DFT results

tetragonal CsHgCl3 (space group P4/mmm) by HSE06 => calculated Eg (direct) 3.78 eV, mass density 4.62 g/cm^3
monoclinic Rb2ScInO4 (space group Pm) by HSE06 => calculated Eg (direct) 4.57 eV
rhombohedral RbVCl6 (space group R-3) by HSE06 => calculated Eg (direct) 1.96 eV
trigonal Bi4SnTe7 (space group P-3m1) by HSE06 => calculated Eg (direct) 0.68 eV
KIBr2 (space group P4/mmm) by HSE06 => calculated Eg (direct) 1.84 eV
monoclinic YMoI4Br2 (space group C2) by r2SCAN+rVV10 => calculated Eg (direct) 2.33 eV
TiSnO4 (space group P2/c) by HSE06 => calculated Eg (direct) 4.58 eV
orthorhombic Cs2Cd3Se4 (space group Ibam) by HSE06 => calculated Eg (direct) 2.52 eV, mass density 5.05 g/cm^3
triclinic RbAlSn2Te6 (space group P1) by HSE06 => calculated Eg (direct) 1.73 eV
orthorhombic La8(CN2)11I2 (space group Imm2) by r2SCAN+rVV10 => calculated Eg (direct) 2.36 eV
monoclinic Li3B13N14 (space group Pm) by r2SCANh => calculated Eg (direct) 1.21 eV, mass density 2.17 g/cm^3, decomposition energy ΔEd (compound minus competing phases) 53 meV/atom
tetragonal CsPbBr3 by HSE06 => calculated Eg (direct) 2.38 eV
monoclinic TaS2Cl2 (space group C2/m) by HSE06 => calculated Eg (direct) 2.21 eV
orthorhombic LiTiO2 (space group Fddd) by r2SCAN+U => calculated Eg (direct) 0.26 eV
β-MgH2 (space group Pa-3) by r²SCAN => calculated Eg (direct) 3.90 eV
orthorhombic GeS (space group Cmcm) by HSE06 => calculated Eg (direct) 0.71 eV [observed: GeS (Pnma): smallest direct gap = 1.59 eV (single crystal, 295 K, photoreflectance)]
PoTe2O6 (space group P21/c) by r2SCAN+D4 => calculated Eg (direct) 2.59 eV
monoclinic Ag2PbO2 (space group C2/c) by HSE06 => calculated Eg (direct) 2.64 eV
monoclinic Li2Ni2MnO5 (space group C2/m) by r2SCAN+U => calculated Eg (direct) 1.79 eV
orthorhombic CsI2Br (space group Pnma) by HSE06 => calculated Eg (direct) 2.87 eV
La3O4I (space group P4/mmm) by HSE06 => calculated Eg (direct) 4.02 eV
tetragonal MgBeSiO4 (space group I-4) by r²SCAN => calculated Eg (direct) 6.33 eV
monoclinic AcBiFe2O6 (space group Cm) by r²SCAN => calculated Eg (direct) 1.80 eV
triclinic SmBO3 (space group P-1) by HSE06 (remark: 4f levels left out) => calculated Eg (direct) 7.08 eV